## 2H-vanadium(IV) sulfide (space group P6<sub>3</sub>/mmc), free-standing 2D crystal, 1 ML
LDA (VWN) results
calculated band gap: 0.00 eV

## CaMg2N2 (space group P-3m1), -1.6% biaxial strain in the (0001) plane
HSE results
calculated band gap: 3.42 eV
expt.: unstrained CaMg2N2 (trigonal P-3m1): band gap = 3.2 eV (powder, 300 K, diffuse reflectance)